DFT results

Cu2O2Sr (I41/amd), ε_biax = +1% in the (110) plane by rigid-ion Morse (force field) (remark: doubtful: it relaxed to a cell whose proportions differ from the given one's by over 8%) => volume per atom 13.8 Å³/atom
CsDyZnSe3 (Cmcm) by r2SCAN+rVV10 => volume per atom 29.5 Å³/atom; vs experiment: volume 29.59 Å³/atom (153 K, diffraction)
TiNiAl5 (P4/mmm) by DFT-PBEsol => volume per atom 15.1 Å³/atom
Ga3Nb4 (P6/mmm) by hybrid DFT (HSE06) => volume per atom 16.3 Å³/atom